Simulation summary

Compound & Space group & Case & Method & Remark & Result & observed \\
\hline
IrCo$_2$ & P-3m1, trigonal & under 5 GPa & MACE-MPA-0 (machine-learned potential) & not the ground state & volume 12.2 Å³/atom & - \\
Li3Pd3InGaGe4 & Pbam & - & r2SCAN & - & net magnetic moment 0.00 μB/atom & - \\
Rb2Au3Tl & Pmma & - & r2SCAN & - & width of the hyperbolic range of photon energy 0.00 eV; chroma C* 3; lightness L* 78; redness a* 0.00; yellowness b* 3; least plasma energy over polarisations 1.47 eV & - \\
molybdenum monophosphide & P-6m2, hexagonal & under 2 GPa & AM05 & - & resistivity times mean free path, ρλ (in the basal plane) 12.35 10⁻¹⁶ Ω m²; resistivity times mean free path, ρλ (along c) 8.926 10⁻¹⁶ Ω m² & - \\
HCdSeCl & P6$_3$mc, hexagonal & - & PBEsol & - & computed smallest direct gap 1.579 eV & - \\
SrAg$_2$Si$_2$ & I4/mmm, tetragonal & under biaxial strain of +1% in the (001) plane & PBE+D3 & - & density of states within about 0.2 eV of the Fermi level 0.293 states/eV per atom; energy relative to the unstrained cell 1.354 meV/atom; mean in-plane stress, positive in tension 1.084 GPa & - \\
Be$_2$P$_2$S$_6$ & C2/m, monoclinic & - & r²SCAN+rVV10 & - & hole mass in the heaviest direction 7.54 mₑ; holes' distance to the next band at their edge 0.78 eV; electrons' least distance to the next band, among the states near their edge 0.39 eV; holes' least distance to the next band, among the states near their edge 0.46 eV; mean hole mass within the layers 0.42 mₑ & - \\
ZrNbC & R3m, rhombohedral & - & PBEsol & without LO-TO splitting & highest zone-center phonon frequency 623 cm-1 & - \\
TiFeAl$_2$ & P4/mmm, tetragonal & - & r2SCAN & - & largest atomic moment 1.59 μB; magnetisation 0.00 T; size of the spin polarisation at Fermi level 0.0 %; lead of parallel spins over the best other order -18.8 meV per magnetic atom & - \\
LiTiRuGe & F-43m, cubic & - & anisotropic Eliashberg theory in PBEsol & - & superconducting temperature by anisotropic Eliashberg theory 13.1 K & - \\
K$_8$Ge$_3$V$_{13}$O$_{40}$ & P1, triclinic & - & r²SCAN+U & - & computed band gap 1.26 eV & - \\
ordered W$_{0.5}$Mo$_{0.5}$S$_2$ & Pmmn, orthorhombic & 2D sheet, 2-layer & rev-vdW-DF2 & - & cleavage energy 0.38 J/m2 & - \\
scandium orthoaluminate & I4/mcm, tetragonal & - & revPBE & - & computed band gap 2.83 eV & - \\
ScInGaN$_3$ & P3m1, trigonal & - & PBE & - & hole mass (harmonic mean over directions) 0.680 m_e & - \\
CuScO$_3$ & P6$_3$/mmc, hexagonal & - & r²SCAN+rVV10 & - & computed band gap 0.00 eV & - \\
hexagonal close-packed yttrium & - & under 2 GPa & LDA & - & density of states within about 0.2 eV of the Fermi level 1.840 states/eV per atom; mean Fermi velocity 2.664 10⁵ m/s & - \\
titanium orthosilicate & F-43m, cubic & - & MACE-MPA-0 (machine-learned potential) & - & bulk modulus 105 GPa & - \\
rhodium(III) oxide hydroxide & Pmn2$_1$, orthorhombic & - & DD-r²SCANH with spin-orbit coupling & - & excess of the least direct gap over the band gap by DD-r2SCANH 0.38 eV & - \\
ordered Si$_{0.5}$Sn$_{0.5}$ & Cm, monoclinic & - & PET-MAD-S 1.6 (machine-learned potential) & - & formation energy 0.14 eV/atom & - \\
rock-salt ZrN & Fm-3m & - & PBE & - & density of states within about 0.2 eV of the Fermi level 0.337 states/eV per atom; mean Fermi velocity 10.10 10⁵ m/s; Drude plasma energy (mean over directions) 8.709 eV; resistivity times mean free path, ρλ (mean over directions) 6.688 10⁻¹⁶ Ω m² & ZrN (Fm-3m): plasma energy 7.35 eV (film, 295 K, Drude-Lorentz fit to published optical spectra) \\
FeZrOF$_5$ & Pm, monoclinic & - & r²SCAN+U & - & volume 14.1 Å³/atom & - \\
Cs4Al6O11 & C2/m & - & r2SCAN & - & volume 16.9 Å³/atom & - \\
hcp Ag & P63/mmc & +1% uniaxial strain along [1-100] & EAM (force field) & - & energy relative to the unstrained cell 0.533 meV/atom; uniaxial stress, positive in tension 0.996 GPa & - \\
zinc-blende carborundum & - & - & HSE06 & - & computed band gap 2.25 eV & band gap 2.23 eV (3C, 298 K, indirect) \\